Crystal & Symmetry & System & experiment & Method & Result \\
\hline
La$_{3}$ONS$_{2}$ & C2/m, no. 12 & Pr on the La site (Pr$_{La}$), 4i site at (0.2, 0, 0.67), under the growth conditions most favorable for the defect & - & r2SCAN with HSE06 band edges & formation energy at the VBM for charge state 0 -0.04 eV; formation energy at the VBM for charge state -1 3.18 eV; formation energy at the VBM for charge state -2 6.55 eV \\
CaLaCuGa & F-43m & - & - & r2SCAN meta-GGA & bulk modulus B 51 GPa \\
GaAl$_{3}$N$_{3}$As & Cm, no. 8 & - & - & r2SCAN meta-GGA & cell parameter a 12.33 angstrom; unit-cell edge length b 3.327 angstrom; c lattice constant 5.819 angstrom; crystal density 4.172 g/cm^3; mean nearest-neighbour (NN) spacing 1.971 angstrom; conventional-cell β 116.8 ° \\
MgBe$_{2}$S$_{3}$ & Cc, no. 9 & Al on the Be site (Al$_{Be}$), 4a site (0.5, 0.24, 0.99), most favorable growth conditions for the defect & - & r2SCAN with HSE06 band edges & formation energy at the VBM for charge state +1 -2.49 eV \\
Ca2Pd2Cu & Immm & - & - & r2SCAN meta-GGA & crystal density 5.77 g/cm^3; decomposition energy (negative if stable) -11 meV per atom; energy of cohesion 3.83 eV per atom; DOS at E$_{F}$ 0.31 per eV per atom \\
Bi4O3(BO3)2 & P21/c & - & volume = 13.55 Å³/atom (diffraction) & revPBE+D3 & average volume per atom 13.7 Å3/atom \\
TlAs$_{2}$O$_{6}$ & P$\bar{3}$1m, no. 162 & hole carriers & - & r2SCAN+SOC & maximum power factor divided by relaxation time at 300 K 23 ×10¹⁰ W/(m K² s); maximum power factor divided by relaxation time at 600 K 34 ×10¹⁰ W/(m K² s); maximum power factor divided by relaxation time at 900 K 35 ×10¹⁰ W/(m K² s) \\
HfSn4Se10 & P-3m1 & -4.5% uniaxial strain along [1-100] & - & rev-vdW-DF2 & theoretical band gap E$_{g}$ 0.00 eV \\